Computed values

We ran r²SCAN on MoInO₄F (C2/m) and found that its electron polaron coupling constant α is 4.92, its e⁻ polaron binding energy is 298 meV and its average energy of the polar longitudinal-optic modes is 56 meV.

When FeSi-type MnSi is calculated with revPBE, the average volume per atom is 11.7 Å3/atom. When it is measured, the volume is 11.82 Å³/atom (diffraction).

When PdCaTeO₆ (0001) (P3̄1c) (terminated by half a layer of Ca over 3 O, from the bulk band edges) is calculated with r²SCAN, the surface electron affinity is 2.77 eV.

When CdCsAsO₄ (P2₁/m) is calculated with r²SCAN, the electron density-of-states effective mass is 0.43 m_e, the effective density of states in the conduction band at room temperature is 7.1e+18 cm^-3, the energy separation to the next conduction band is 2.57 eV, the effective hole mass is 11 m_e, the m*_DOS,h is 13 m_e and the effective density of states at the valence band edge at room temperature is 1.1e+21 cm^-3.